* RbMnCl3·2H2O (P-1, no. 2): r²SCAN+U net magnetic moment μ 0.00 μB per atom
* Y2MnCrO6 (P21/c): r²SCAN+U net magnetic moment μ 0.00 μB per atom
* chalcopyrite TlCuS2 (I-42d): r2SCAN net magnetic moment μ 0.00 μB per atom
* ZrCo2Si2 (I4/mmm, no. 139): r2SCAN net magnetic moment μ 0.00 μB per atom
* Co2Pt2PdNi (P4mm, no. 99): LDA net magnetic moment μ 0.89 μB per atom
* LuMn2Sb2 (P-3m1, no. 164): AM05+U net magnetic moment μ 0.00 μB per atom
* Co4Cu5 (I4/mmm): vdW-DF-C09 net magnetic moment μ 0.71 μB per atom
* RaCe2MnS5 (I4/mcm, no. 140): r2SCAN net magnetic moment μ 0.22 μB per atom
* Co6Pd2FeNi (Amm2): GAM net magnetic moment μ 1.48 μB per atom
* V2CrCo (P4/mmm, no. 123): r2SCAN net magnetic moment μ 0.27 μB per atom
* Fe5Ru3O15 (P6322, no. 182): r²SCAN+U net magnetic moment μ 0.00 μB per atom
* Fe2GaSi (Pm-3m): r2SCAN net magnetic moment μ 0.07 μB per atom
* MnAuZn4 (P6/mmm, no. 191): r2SCAN net magnetic moment μ 0.00 μB per atom
* CaAu(BF4)F6 (P3): optB88-vdW net magnetic moment μ 0.00 μB per atom
* 6H-perovskite Ba3BiRu2O9: r2SCAN net magnetic moment μ 0.00 μB per atom
* GeSi4Se6 (F-43m, no. 216): r2SCAN net magnetic moment μ 0.00 μB per atom
* TiTa2O6 (P42/mnm): r²SCAN+U net magnetic moment μ 0.00 μB per atom
* Zr11VO24 (P1, no. 1): r²SCAN+U (remark: the magnetic order is undecided) net magnetic moment μ 0.03 μB per atom
* AuAl31 (Pm-3m): r2SCAN net magnetic moment μ 0.00 μB per atom
* Pt2O3 (Cccm): r2SCAN net magnetic moment μ 0.03 μB per atom
* MnScN2 (P4/nmm, no. 129): r2SCAN net magnetic moment μ 0.00 μB per atom
* In3UI2Cl6 (C2/m): r²SCAN+U net magnetic moment μ 0.00 μB per atom
* V2AlN (P63/mmc, no. 194): r2SCAN net magnetic moment μ 0.00 μB per atom
* AgNiCl2F3 (C2/c, no. 15): r²SCAN+U net magnetic moment μ 0.00 μB per atom
* alpha-VIr (Cmmm): rev-vdW-DF2 net magnetic moment μ 0.00 μB per atom
* AgPbZn2O4 (I-42m, no. 121): r2SCAN (remark: the magnetic order is undecided) net magnetic moment μ 0.10 μB per atom
* InAlO2 (R-3m): r²SCAN+rVV10 net magnetic moment μ 0.00 μB per atom
* U2NiZnSn2 (P-6m2, no. 187), under biaxial strain of +3% in the (0001) plane, other dimensions fixed: r2SCAN net magnetic moment μ 1.07 μB per atom
* Mo2CoB2 (Immm, no. 71): r2SCAN net magnetic moment μ 0.00 μB per atom
* delafossite CuFeO2 (R-3m): B3LYP (remark: in its own antiferromagnetic order) net magnetic moment μ 0.00 μB per atom [experiment: saturation moment per atom 1.25 μB (delafossite, rhombohedral, powder, in a saturating field, 8 K, pulsed-field magnetization)]
* CoNiCuGe2 (P3m1, no. 156): r2SCAN net magnetic moment μ 0.00 μB per atom
* V6Ni7 (R-3m): r2SCAN net magnetic moment μ 0.28 μB per atom